Compound, Space group, System, Functional, Result, expt.
hexagonal diamond elemental silicon, -, under an applied pressure of 2 GPa, revPBE, atomic volume 20 Å^3/atom, "Si (Fd-3m) at ambient pressure: volume 20.02 Å³/atom (298 K, diffraction)"
CaPt3P, P4/nmm, -, DFT-PBEsol, atomic volume 17 Å^3/atom, -
Rb3TlF6, I4/mmm, -, DFT (r2SCAN), atomic volume 23 Å^3/atom, volume 20.11 Å³/atom (diffraction)
Zr2Ti6Ta, P6/mmm, -, DFT (r2SCAN), atomic volume 19 Å^3/atom, -
K2Sr2NF3, R-3m, -, "an optimally tuned hybrid (PBE-based, with a spin-orbit correction)", computed Eg^dir − Eg (optimally tuned hybrid) 0.11 eV, -
magnesia (MgO), -, "(0 0 1) surface plane, d_slab = 16.8 Å", MACE-MPA-0 (machine-learned potential), E_surf 0.7 J/m^2, "surface energy 1.2 J/m² ((001) face, extrapolated to 0 K)"
Ba2MnNbO6, I4/mmm, -, r2SCAN+U+rVV10, formation enthalpy -3.0 eV atom⁻¹, -
lutetium(III) oxide (Lu2O3), R-3c, -, DFT-PBE, ρ 9.48 g/cm³; signed distance to the hull of all other phases (positive above) 45 meV atom⁻¹; cohesive energy of the solid 7.02 eV atom⁻¹, "Lu2O3 (cubic, Ia-3): density 9.423 g/cm³ (theoretical density)"
PtCuAl2, P4/mmm, -, DFT-PBEsol, lowest ω_opt(Γ) (< 0 if imaginary) 95.38 1/cm, -
W4TcP5, P-6m2, -, DFT (r2SCAN), formation enthalpy -0.4 eV atom⁻¹, -
V3TeBr7, P1, -, "r2SCAN+U+rVV10 fit to orders, Monte Carlo", TC (energy-mapping method) 32 K, -
KMnFeF6, F-43m, -, r2SCAN+rVV10, magnetic moment 0.0 Bohr magnetons per atom, -